[r2SCAN meta-GGA] RhZrAs [Pnma]: mass per unit volume = 9.02 g/cm³, E_coh per atom = 5.83 eV/atom, density of states at the Fermi level = 0.07 per eV per atom
[r2SCAN meta-GGA] β-gallium monosulfide [P6₃/mmc]: mass per unit volume = 3.75 g/cm³, signed distance to the hull of all other phases (positive above) = -94 meV per atom, E_coh per atom = 3.67 eV/atom [experiment: density 3.86 g/cm³ (298 K)]
[r2SCAN meta-GGA] Ag₂CuRb₃Sb₂ [C2/m]: formation enthalpy = -0.37 eV/atom
[r2SCAN meta-GGA] SbAs₃Se₆ [P2₁]: magnetization M = 0.00 μB/atom
[DFT-LDA] SnPbO₂ [P4mm], free-standing 2D crystal, 1L: cleaving energy = 0.62 J/m2
[AMSET in r2SCAN with spin-orbit coupling] ErTlTe₂ [R-3m], temperature: 600, carriers: holes, doping: 19: p-type Seebeck coefficient S (10¹⁹ cm⁻³, 600 K, AMSET) = 193 μV/K
[DFT (PBEsol)] LiZnP [F-43m] (remark: without LO-TO splitting): highest phonon wavenumber at q = 0 (without LO–TO splitting) = 379 cm^-1 [experiment: highest zone-centre phonon 363 cm⁻¹ (Raman scattering)]
[r2SCAN+U] CrRb₂F₄ [Cmce]: calculated minimum direct energy gap = 1.87 eV
[r2SCAN meta-GGA] HfHgF₆ [I4/m]: magnetization M = 0.00 μB/atom
[r2SCAN meta-GGA] B₂AsN [P-4m2]: calculated band gap = 0.16 eV
[r2SCAN meta-GGA] Dy₄Cs₂O₇ [P-31m]: V/N = 18.3 Å^3/atom
[DFT (PBEsol)] L12 Pd₃La [Pm-3m], (001) plane strained biaxially by -1.2% (remark: without LO-TO splitting): highest phonon wavenumber at q = 0 (without LO–TO splitting) = 165 cm^-1